First-principles data

At the DFT-r2SCAN level, Li3NiIr3Si (space group R-3m) shows a volume of 11.7 Å³/atom.
At the DFT-PBE level, BrCl$_{2}$Na$_{3}$ (space group P$\bar{6}$m2, No. 187) shows an electron effective mass of 0.39 m_e.
At the r²SCAN+U level, CoGe$_{2}$O$_{6}$Zn (space group C2/c, No. 15) shows a magnetic moment of 0.00 μB/atom.
According to PET-OMAD-S (machine-learned potential), Rb3KI4 (space group Pm-3m) has a shear modulus (Hill average) of 4.93 GPa, a Young's modulus (Hill average) of 12.80 GPa, a highest zone-centre vibration of the computed cell of 77.91 cm⁻¹, an energy of mixing from KI and RbI in the Fm-3m structure of 3.845 meV/atom, a Poisson's ratio (Hill average) of 0.297 and a longitudinal speed of sound in a polycrystal of 2.203 km/s.
According to DFT-PBE, CaGdMg2 (space group Fm-3m) has a largest atomic moment of 7.21 μB, a magnetisation of 0.00 T, a size of the spin polarisation at Fermi level of 0.0 % and a lead of parallel spins over the best other order of -40 meV per magnetic atom.
At the DFT-r2SCAN level, Fe$_{5}$Th (space group P6/mmm, No. 191) shows a density of 9.27 g/cm³, a cohesive energy of 4.86 eV/atom and a states at Fermi level of 0.704 per eV per atom.
At the r²SCAN+rVV10 level, Ag$_{2}$HgSe$_{4}$Sn (space group Pc, No. 7) shows a bulk modulus of 48 GPa.
At the DFT-r2SCAN level, RbGeAsI6 (space group R3) shows a density of 3.80 g/cm³, an energy above competing phases of 53 meV/atom and a cohesive energy of 2.22 eV/atom.
At the MACE-MPA-0 (machine-learned potential) level, the (11$\bar{2}$0) surface plane of CoPtSi$_{4}$ (space group R$\bar{3}$m, No. 166) (7.8 Å film) shows a surface energy of 1.35 J/m2.
At the DFT-PBEsol level, GaAl2BN4 (space group I-42m) (+0.8% biaxial strain in the (100) plane) shows an electron effective mass of 0.39 m_e.
According to SevenNet-0 (machine-learned potential), CoSe (space group P63/mmc) has a volume of 14.5 Å³/atom. As measured, it has a volume of 15.12 Å³/atom (diffraction).
At the r²SCAN+rVV10 level, Cu$_{3}$O$_{10}$S$_{2}$Tl$_{2}$ (space group P$\bar{1}$, No. 2) shows a density of 5.26 g/cm³, an energy above competing phases of 73 meV/atom and a cohesive energy of 4.18 eV/atom.